Simulation summary

Within DFT-r2SCAN, SnCuF₆ (space group P1̄) (temp. 300 K) is found to have a lattice thermal conductivity along the a axis within a single 100 nm grain of 3.4 W/(m·K), an intragrain lattice thermal conductivity along b for a grain size of 100 nm of 2.8 W/(m·K) and a κL ∥ c (within one 100 nm grain) of 4.1 W/(m·K).
Sr₆Ge₂ON (space group Fm3̄m) was studied in r²SCAN+rVV10, where its computed bandgap equals 0.00 eV.
Within DFT-HSE06, MgBa₂As₂ (space group Cmc2₁) is found to have a computed bandgap of 1.50 eV.
In₁₄Cd₉GeS₃₂ (space group C2/m) was studied in DFT-r2SCAN, where its E_f equals -0.77 eV atom⁻¹.
Ir₁₂LaB₆ (space group R3̄m) was studied in DFT-r2SCAN, where its interband imaginary permittivity ε″ at 0.5 eV equals 73, its interband imaginary permittivity ε″ at 0.75 eV equals 42, its interband imaginary permittivity ε″ at 1 eV equals 33, its interband imaginary permittivity ε″ at 1.25 eV equals 26, its interband imaginary permittivity ε″ at 1.5 eV equals 28 and its interband imaginary permittivity ε″ at 2 eV equals 28.
Ga₂BaAs₂ (space group P2/m) was studied in r²SCAN+rVV10, where its conduction-band density-of-states effective mass equals 0.61 m_e, its effective DOS Nc (T = 300 K) equals 1.2e+19 per cm³, its splitting between the lowest and second-lowest conduction bands equals 0.09 eV, its hole effective mass mp* equals 0.22 m_e, its mh* (DOS) equals 0.26 m_e and its Nv at room temperature equals 3.3e+18 per cm³.
Within r²SCAN+rVV10, La6SnSb2Te3 (space group C2/m) is found to have a La 5d partial density of states at the Fermi level per eV per La atom of 0.55, a La 4f partial density of states at the Fermi level per eV per La atom of 0.088, a Sn 5s partial density of states at the Fermi level per eV per Sn atom of 0.002, a Sn 5p partial density of states at the Fermi level per eV per Sn atom of 0.14, a Sb 5s partial density of states at the Fermi level per eV per Sb atom of 0.002 and a Sb 5p partial density of states at the Fermi level per eV per Sb atom of 0.074.
Within r²SCAN+U and HSE06, FeMg₂TeO₆ (space group P1) is found to have a strongest IR peak position of 505 cm-1, an IIR of the strongest band of 760 km/mol, a sum of IR intensities of 6303 km/mol and a maximum polar LO phonon wavenumber of 752 cm-1.
Ti12ZnAl3 (space group P4/mmm) was studied in DFT-r2SCAN, where its mean Bader charge on titanium atoms equals 0.47 e, its mean Bader charge on zinc atoms equals -1.56 e and its mean Bader charge on aluminum atoms equals -1.37 e.
Within HSE12s, Cr4BC (space group P4/mbm) is found to have a volume of 8.7 Å³ per atom.
Within DFT-r2SCAN, La2Pt4AgSn3 (space group P-4m2) is found to have an interband imaginary permittivity ε″ at 3 eV of 10 and an interband imaginary permittivity ε″ at 5 eV of 7.0.
The Ag vacancy (V_Ag) in Al₃AgAs₂Se₂ (space group P4̄m2) (in the growth regime where the defect forms most readily) was studied in r²SCAN with HSE06 band edges (remark: further charges may be stable), where its defect formation energy ΔHD,q (q = -1, EF = EV) equals 1.06 eV.
Within DFT-r2SCAN, Ni₁₂TiSi₃ (space group P4/mmm) is found to have a ρ × λ (worst axis) of 31.2 ×10⁻¹⁶ Ω m².
Within DFT-r2SCAN, Ce₄N₂Se₃ (space group Pnma) is found to have an a-axis hole effective mass of 40 m_e.
NpAg₂CaS₄ (space group I4̄m2) was studied in DFT-r2SCAN, where its NN Np–S separation equals 2.67 Å, its NN Ag–S separation equals 2.73 Å and its NN Ca–S separation equals 2.74 Å.
Within r²SCAN+rVV10, W₂NbTaS₈ (space group Pmm2) is found to have a real permittivity ε′ at 633 nm of 10 and an imaginary relative permittivity (2nk) at 633 nm of 0.57.
Co₃MnTi₂ (space group Cmmm) was studied in DFT-r2SCAN (remark: metallic, and in good metals electrons carry most of the heat), where its K/G equals 1.63, its compressional wave velocity equals 6.51 km/s, its speed of sound (transverse waves) equals 3.79 km/s, its mean acoustic wave velocity equals 4.20 km/s, its Debye characteristic temperature equals 535 K and its theoretical minimum κL equals 1.4 W/(m·K).
NpCuCsS₃ (space group Cmcm) was studied in r²SCAN+rVV10 shifted to the HSE06 gap, where its computed E_onset − Eg equals 0.17 eV, its direct absorption onset at α = 10 μm⁻¹ equals 2.45 eV, its optical absorption coefficient for vertical transitions at a wavelength of 589 nm equals 0.00 per μm and its ideal solar conversion efficiency of a 0.5 micron thick PV cell without phonon-assisted absorption equals 16.8 %.
NpKRbO₄ (space group I4mm) was studied in DFT-r2SCAN, where its energy above the hull (EAH) equals 4 meV per atom, its atomization energy per atom equals 5.19 eV atom⁻¹, its crystal density equals 5.59 g/cm³ and its energy of formation including the spin-orbit interaction equals -2.745 eV atom⁻¹.
SnNi₅Lu (space group Pnma) was studied in DFT-r2SCAN, where its electronic DOS at the Fermi energy equals 0.81 per eV per atom.
Experiment gives GeS (orthorhombic (GeS-type, Pnma)) a surface ionisation energy of 5.7 eV (photoemission). The (100) surface of GeS (space group P4/nmm) (ending in GeS over GeS, from the bulk band edges) was studied in DFT-HSE06, where its surface ionization potential equals 5.01 eV.
Within DFT-r2SCAN, Ca2Mg3Au2Al (space group Cm) is found to have an ωp of 4.34 eV, a Fermi velocity vF (rms) of 5.78 ×10⁵ m/s, a ρ0λ product of 16.3 ×10⁻¹⁶ Ω m², a lowest free-carrier plasma energy of 3.48 eV, a largest principal value of ωp of 5.17 eV and a product of resistivity and electron mean free path along the most favourable axis of 11.6 ×10⁻¹⁶ Ω m².
ZnCu₂Si (space group R3m) was studied in DFT-r2SCAN, where its unscreened Drude plasma frequency ħω_p equals 6.77 eV, its minimum unscreened plasma energy over polarizations equals 5.98 eV, its lowest plasmon energy equals 15.81 eV, its Q_LSP (−ε′/ε″) at 633 nm equals 1.0, its solar absorptivity of the opaque material equals 26 % and its luminous transmittance T_lum for a 10 nm thin film equals 20 %.
Within DFT-PBEsol, HfTiGe2O8 (space group I-4) (at 4 GPa) is found to have a lowest optical phonon frequency at Γ (imaginary shown as negative) of 141.3 cm-1, a relative permittivity εr (electronic contribution, averaged over directions) of 5.644, a long-wavelength index of refraction (isotropic average) of 2.376 and a birefringence n∥ − n⊥ relative to the optic axis of -0.093.
Within DFT-HSE06, Rb2PdF6 (space group P63mc) is found to have a computed minimum direct energy gap of 4.67 eV and a computed fundamental gap including spin–orbit effects of 4.59 eV.
PdFe₂MgO₆ (space group R3) was studied in DFT-r2SCAN, where its E_f equals -1.55 eV atom⁻¹.
V₃KCs₂F₁₂ (space group P1̄) was studied in r²SCAN+U shifted to the HSE06 gap, where its direct absorption onset at α = 1 μm⁻¹ equals 3.34 eV, its computed E_onset − Eg equals 0.00 eV, its direct absorption onset at α = 10 μm⁻¹ equals 3.49 eV, its optical absorption coefficient for vertical transitions at a wavelength of 589 nm equals 0.00 per μm and its ideal solar conversion efficiency of a 0.5 micron thick PV cell without phonon-assisted absorption equals 1.5 %.
Within r²SCAN shifted to the HSE06 gap, MnSrOS (space group Cmc2₁) is found to have a refractive index along the a axis at 589 nm of 2.24, a nb(589 nm) of 2.10 and a n (E ∥ c, λ = 589 nm) of 2.10.
Within HSE06+SOC, p-type conduction in AlNaO₂ (space group Pna2₁) is found to have a Seebeck coefficient α for a doping density of 1e+18/cm³ at room temperature of 764 μV K⁻¹, a Seebeck coefficient α for a doping density of 1e+19/cm³ at room temperature of 566 μV K⁻¹, a Seebeck coefficient α for a doping density of 1e+20/cm³ at room temperature of 369 μV K⁻¹ and a Seebeck coefficient α for a doping density of 1e+21/cm³ at room temperature of 180 μV K⁻¹.
Within DFT-r2SCAN, Pt₂PdFe (space group P4/mmm) is found to have a magnitude of the spin contribution to the iron magnetic moment in the presence of SOC of 3.34 Bohr magnetons, a magnitude of the spin contribution to the palladium magnetic moment in the presence of SOC of 0.19 Bohr magnetons, a magnitude of the spin contribution to the platinum magnetic moment in the presence of SOC of 0.34 Bohr magnetons and a spin contribution to the total magnetic moment with SOC of 4.08 μB per formula unit.
P on Si's site in forsterite (Mg2SiO4) (space group Pnma) was studied in DD-RSH-CAM, where its (+/−) defect level above the top of the valence band equals 7.64 eV and its (+/−) defect level below the bottom of the conduction band equals 1.47 eV.
Within DFT-r2SCAN, SnHgCuAgS₄ (space group I4̄) is found to have a Sn-site Vzz of -0.38 ×10²¹ V/m², an electric field gradient asymmetry η at the tin nucleus of 0.00, a S-site Vzz of 10.1 ×10²¹ V/m², an electric field gradient asymmetry η at the sulfur nucleus of 0.69, a S quadrupolar coupling constant CQ (absolute value) of 16.9 MHz and a position of the highest-frequency peak in the sulfur NQR spectrum of 9.13 MHz.